DFT results

According to r2SCAN + spin-orbit coupling, holes in PbSe3 in P21/m (remark: The undoped crystal's own electrons and holes change the coefficient by 10 μV/K or more up to 10¹⁸ per cm³ at 300 K, up to 10¹⁹ at 600 K and up to 10²⁰ at 900 K, and the second set's often at heavier doping and lower temperature too. Those values hang on the gap, and on giving electrons and holes the same relaxation time. r2SCAN usually makes a gap too narrow. HSE06 gives these bands a gap of 0.39 eV) has a Seebeck coefficient at 300 K (doping 1e+18 per cm³) of 509 μV/K, a Seebeck coefficient at 300 K (doping 1e+19 per cm³) of 335 μV/K, a Seebeck coefficient at 300 K (doping 1e+20 per cm³) of 158 μV/K and a Seebeck coefficient at 300 K (doping 1e+21 per cm³) of 43 μV/K.

According to DFT-r2SCAN, FeGaGe2 in C2/m has a formation energy of 0.23 eV/atom.

At the r2SCAN+rVV10 level, cubic germanium telluride in Fm3̄m shows a shear modulus of 47.7 GPa, a Young's modulus of 111 GPa, a Poisson ratio of 0.16, a density of 6.33 g/cm³, a hydrostatic bulk modulus of 54.4 GPa and a universal anisotropy index of 1.3. Measurements on it find a density of 6.16 g/cm³ (cubic, 298 K). Measurements on GeTe (R3m) find a shear modulus of 20 GPa (resonant ultrasound spectroscopy at room temperature), a Young's modulus of 50.9 GPa (resonant ultrasound spectroscopy at room temperature), a Poisson's ratio of 0.27 (resonant ultrasound spectroscopy at room temperature) and a bulk modulus of 49.9 GPa.

At the r2SCAN+U level, ZnMnTa₂O₈ in C2 shows a field gradient Vzz (Zn) of 5.53 ×10²¹ V/m², a field gradient's asymmetry (Zn) of 0.90, a quadrupole coupling size (Zn) of 16.3 MHz and a highest NQR line (Zn) of 4.39 MHz.